Simulation summary

BeMg4Se5 in I-4 | DFT-r2SCAN | average volume per atom 24.2 Å³/atom
SnInLiSe₄ in I4̄ | r2SCAN+rVV10 | average volume per atom 27.8 Å³/atom
defect chalcopyrite Al₂ZnTe₄ | DFT-PBEsol | average volume per atom 29.9 Å³/atom
ordered Mg₀.₅Cd₀.₅S in Pmc2₁ | DFT-HSE06 | average volume per atom 24.0 Å³/atom
Ni₄Pt₄CoFe₃ in Pmm2 | EAM (force field) | average volume per atom 12.0 Å³/atom
C₂H₃P in Cmc2₁ | r2SCAN+D3(BJ) (remark: doubtful: two programs disagree under rVV10) | average volume per atom 13.2 Å³/atom
CsRb2IrO4 in I-4m2 | vdW-DF2 | average volume per atom 22.3 Å³/atom
AlInScZr in I4/mmm | DFT-PBEsol | average volume per atom 20.0 Å³/atom
Al₂B₂P₃Sb in R3m | DFT-PBEsol | average volume per atom 17.6 Å³/atom
Cu₅Gd₃Tl₂S₈ in Cm | DFT-r2SCAN | average volume per atom 20.8 Å³/atom
Au₂CuMn in P4/mmm | DFT-r2SCAN | average volume per atom 15.5 Å³/atom
Ga₂Pt₅ in Ibam | DFT-r2SCAN | average volume per atom 15.2 Å³/atom
Ta6VW5 in Immm | DFT-r2SCAN | average volume per atom 16.7 Å³/atom
Al₂YSc₂N₅ in R3m, (0001) biaxial strain, ε = +1.5% | HISS | average volume per atom 10.9 Å³/atom
Sn₂NiAuPd in P3m1 | DFT-PBEsol | average volume per atom 18.1 Å³/atom
Mn₄O₇F in P1 | r2SCAN+U | average volume per atom 9.6 Å³/atom
InAu₃Sb in Cmcm | DFT-r2SCAN | average volume per atom 23.7 Å³/atom
MoPt3 in I4/mmm | DFT-r2SCAN | average volume per atom 15.2 Å³/atom
Ga₂B₃N₃P₂ in I4̄m2, at 9 GPa | DFT-r2SCAN (remark: doubtful: the cell's symmetry or starting geometry may have kept it from a lower structure) | average volume per atom 9.7 Å³/atom
In₂Hg₂Sr in I4/mmm | DFT-PBEsol | average volume per atom 26.5 Å³/atom
AgAuCaGeTe4 in I-4 | DFT-PBEsol | average volume per atom 32.9 Å³/atom
Ca3Zn in P-6m2 | DFT-HSE06 | average volume per atom 37.1 Å³/atom
Mg3MoP4 in Pmn21, -0.5% uniaxial strain along [100] | PET-OMAD-S (machine-learned potential) | average volume per atom 23.4 Å³/atom
CuPd₅Sc₂ in Pbam | DFT-r2SCAN | average volume per atom 15.3 Å³/atom
CoZrMg in Cmcm | EAM (force field) (remark: doubtful: it relaxed to a cell whose proportions differ from the given one's by over 8%) | average volume per atom 17.9 Å³/atom
CuSiSbS in R3m | MACE-MPA-0+D3(BJ) (machine-learned potential) | average volume per atom 21.3 Å³/atom
BaAg2GeTe3S in P1 | r2SCAN+rVV10 | average volume per atom 29.8 Å³/atom
MoMgBa₂O₆ in Fm3̄m | DFT-PBEsol | average volume per atom 13.0 Å³/atom
Ru₂Ag₃LiO₆ in C2/m | DFT-r2SCAN | average volume per atom 12.2 Å³/atom [observed: volume 12.36 Å³/atom (298 K, diffraction)]
Rh₂Li₂P in P4/mbm | DFT-r2SCAN | average volume per atom 14.6 Å³/atom
ZnNi₂Mg₂ in P4/mbm | DFT-r2SCAN | average volume per atom 14.8 Å³/atom
Pt₂Pd₅ in C2/m | DFT-r2SCAN | average volume per atom 15.0 Å³/atom